DFT results

Crystal, Space group, Case, Functional, Remark, Result, measured
thallium cerium bromide Tl₂CeBr₅, Pnma, -, r2SCAN+U, -, E_form -1.7 eV atom⁻¹, -
Cu₂AuSiS₄, I4̄2m, -, DFT (r2SCAN), -, "mean ε2 over 800–2500 nm (interband only, no Drude term) 7.2", -
barium aluminum fluoride Ba₃Al₂F₁₂, Pnnm, "point defect Fᵢ, in the growth regime where the defect forms most readily", r2SCAN with HSE06 band edges, -, "formation energy (charge +1, Fermi level at VBM) 0.22 eV; formation energy (charge 0, Fermi level at VBM) 1.66 eV; formation energy (charge -1, Fermi level at VBM) 4.17 eV", -
C15 NbCr₂, Fd3̄m, -, DFT (r2SCAN), -, shear modulus G 63.5 GPa; Young's modulus 175 GPa; Poisson's coefficient ν 0.38; calculated density 7.92 g/cm³; hydrostatic bulk modulus 243 GPa; universal anisotropy factor A_U 0.18, "shear modulus 81.7 GPa (experiment quoted from Thoma et al. 1997), Young's modulus 220 GPa (Laves), Poisson's ratio 0.34 (experiment quoted from Chu et al. 1995), density 7.76 g/cm³, bulk modulus 229.4 GPa (experiment quoted from Chu et al. 1995)"
4H-ZnS, -, temperature: 300, DFT (r2SCAN), -, "lattice thermal conductivity along the most conductive direction at 300 K (BTE, r2SCAN) 31.30 W/m·K; mean κ_lat at 300 K with no phonon–isotope scattering (r2SCAN phonon BTE) 33.47 W/m·K; τ_4ph⁻¹/τ_tot⁻¹ for heat-carrying modes (r2SCAN-BTE, T = 300 K) 17.9 %; mean free path above which phonons carry half of the heat at 300 K (Boltzmann transport, r²SCAN) 326.5 nm; κ_lat along the a axis at 300 K from the phonon Boltzmann equation in r2SCAN 31.30 W/m·K; b-axis κ_l at T = 300 K obtained by solving the BTE with the r²SCAN functional 31.30 W/m·K", "ZnS (wurtzite, P63mc): thermal conductivity 27 W/(m K) (in the basal plane)"
Sc-Pt-Zn compound Sc₂Pt₂Zn₁₅, R3̄m, -, DFT (r2SCAN), -, E_form -0.3 eV atom⁻¹, -
plutonium tungsten carbide PuWC₂, Pnma, -, DFT (r2SCAN), "metallic, and in good metals electrons carry most of the heat", B/G 1.60; longitudinal sound velocity v_L 5.24 km s⁻¹; speed of sound (transverse waves) 3.06 km s⁻¹; mean sound velocity v_m 3.39 km s⁻¹; T_D 429 K; κ_min 1.1 W/m·K, -
indium sulfide InS, Pnnm, "point defect Ge_S, on 1 of 16 sublattice sites", r2SCAN+rVV10, -, ΔE_sub 3.2 eV, -
yttrium magnesium telluride Y₄MgTe₅, I4/m, -, r2SCAN+rVV10, -, ρλ product along the least favorable axis 28.9 ×10⁻¹⁶ Ω m², -
Sr(AsF₆)F, P1̄, p-type carriers, r2SCAN + spin-orbit coupling, -, "Seebeck coefficient (1e+18 cm⁻³ doping, 300 K) 704 μV/K; Seebeck coefficient (1e+19 cm⁻³ doping, 300 K) 505 μV/K; Seebeck coefficient (1e+20 cm⁻³ doping, 300 K) 305 μV/K; Seebeck coefficient (1e+21 cm⁻³ doping, 300 K) 89 μV/K", -
NiMn₂V₃(PO₄)₆, R3, -, r2SCAN+U, -, electron DOS effective mass 20 mₑ; effective density of states in the conduction band at 300 K 2.2e+21 per cm³; ΔE to next CB (same spin) 0.00 eV; absolute energy difference between the majority- and minority-spin conduction band edges 0.00 eV; effective hole mass for density of states calculations 15 mₑ; effective density of states in the valence band at 300 K 1.4e+21 per cm³, -
calcium copper oxide CaCu₄O₆, P1̄, -, r2SCAN+U+rVV10, -, net magnetic moment μ 0.0 μ_B/atom, -